Simulation summary

crystal & symmetry & method & vibrational entropy (50 K) [J/(mol K)] & vibrational entropy (100 K) [J/(mol K)] & vibrational entropy (200 K) [J/(mol K)] & vibrational entropy (298 K) [J/(mol K)] & vibrational entropy (600 K) [J/(mol K)] & vibrational entropy (1000 K) [J/(mol K)] & experimental value \\
\hline
monoclinic Rb2NaMnO4 & P21/m & r2SCAN+U & 32.0 & 85.6 & 171.2 & 233.6 & 357.6 & 455.2 & - \\
orthorhombic VNiSi & Pnma & r2SCAN & 2.1 & 13.5 & 42.3 & 66.0 & 114.3 & 151.5 & - \\
Y3InC & Pm-3m & r2SCAN & 19.5 & 61.0 & 124.5 & 168.5 & 251.5 & 314.0 & - \\
orthorhombic Ag2ZnSnTe2S2 & Fmm2 & r2SCAN+rVV10 & 70.4 & 149.6 & 261.6 & 336.0 & 471.2 & 572.8 & - \\
orthorhombic La3MoO7 & P212121 & r2SCAN+U & 21 & 72 & 174 & 256 & 429 & 564 & - \\
tetragonal CuZn2AlS4 & I-42m & r2SCAN & 21.6 & 68.8 & 156.0 & 222.4 & 352.8 & 452.8 & - \\
trigonal CaIr2P2 & P3221 & r2SCAN & 13.0 & 44.5 & 100.5 & 141.5 & 223.0 & 285.0 & - \\
Hf3Ni4Sb2As2 & I-42m & r2SCAN & 30 & 112 & 258 & 359 & 544 & 683 & - \\
tetragonal BaS2 (barium disulfide) & I4/mcm & r2SCAN+rVV10 & 14.4 & 41.1 & 81.3 & 108.3 & 158.4 & 196.2 & - \\
orthorhombic Ca2SnS4 & Pnma & r2SCAN+rVV10 & 23.1 & 69.3 & 154.0 & 214.9 & 330.4 & 418.6 & - \\
orthorhombic Ba2BiF8 & Imm2 & r2SCAN & 42 & 118 & 251 & 345 & 528 & 666 & - \\
rhombohedral NiTi3V2(PO4)6 & R3 & r2SCAN+U & 25 & 119 & 342 & 547 & 1030 & 1447 & - \\
Ag3AuO2 & R-3m & r2SCAN & 66.0 & 122.4 & 193.2 & 241.8 & 338.4 & 412.8 & - \\
rock-salt BaS & Fm-3m & r2SCAN+rVV10 & 10.6 & 30.2 & 59.2 & 78.0 & 112.2 & 137.6 & standard entropy = 78.2 J/(mol K) (298.15 K, evaluated compilation) \\
orthorhombic Ag2S (silver(I) sulfide) & Cmcm & r2SCAN & 40.2 & 73.2 & 116.4 & 144.3 & 195.3 & 233.1 & Ag2S (α): standard entropy = 34.8 cal/(mol K) (298 K) \\
orthorhombic Sr4AlRuO8 & Cmmm & r2SCAN & 15 & 73 & 196 & 298 & 515 & 686 & - \\
tetragonal NdBi2O4Cl & P4/mmm & r2SCAN & 25.6 & 75.2 & 160.0 & 224.0 & 352.0 & 451.2 & - \\
RbCrUO6(OH)·H2O & P21/c & r2SCAN & 45 & 112 & 224 & 309 & 496 & 650 & - \\
ZnSnP2O7 & P-1 & r2SCAN & 25 & 69 & 151 & 217 & 366 & 494 & - \\
orthorhombic Mg3Se2S & Immm & r2SCAN & 12.0 & 52.8 & 129.0 & 182.4 & 283.2 & 358.8 & - \\
tetragonal MgSnBi2 & I-42d & r2SCAN+rVV10 & 46.0 & 88.8 & 147.6 & 185.2 & 253.6 & 304.0 & - \\
orthorhombic RbLi6(BO3)2F & Pnma & r2SCAN & 21 & 67 & 171 & 266 & 483 & 669 & - \\
orthorhombic MnGaSe3 & Pnma & r2SCAN & 28.5 & 73.5 & 142.5 & 188.5 & 273.5 & 336.5 & - \\
cubic In3GaSb4 & P-43m & r2SCAN+rVV10 & 63.2 & 145.6 & 263.2 & 338.4 & 475.2 & 576.8 & - \\
AlPO4·2H2O & P21/c & r2SCAN & 6 & 25 & 78 & 131 & 264 & 384 & AlPO4(H2O)2 (orthorhombic, Pbca): standard entropy = 134 J/(mol K) (298.15 K) \\
cubic CaCu3Ga2Ta2O12 & Pn-3 & r2SCAN & 18 & 82 & 240 & 378 & 678 & 922 & - \\
CaAgTaS4 & Cmcm & r2SCAN+rVV10 & 43.4 & 100.1 & 186.9 & 247.8 & 363.3 & 450.8 & - \\
Ca5FeSi6O18 & P-1 & r2SCAN+U & 24 & 111 & 315 & 498 & 909 & 1263 & - \\
cubic Pr2O3 (praseodymium sesquioxide) & Ia-3 & r2SCAN & 9.0 & 32.0 & 80.0 & 119.0 & 198.0 & 260.0 & Pr2O3 (P-3m1): standard entropy = 152.7 J/(mol K) (298.15 K, low-temperature calorimetry) \\
hexagonal RbScO2 & P63/mmc & r2SCAN & 6.0 & 23.6 & 60.8 & 92.0 & 155.2 & 204.4 & - \\
orthorhombic ZnAlVO4 & Imma & r2SCAN+U & 3.5 & 18.2 & 61.6 & 105.0 & 206.5 & 290.5 & - \\
C2H3BF4LiN & P21/c & r2SCAN+rVV10 & 32 & 80 & 157 & 217 & 354 & 478 & - \\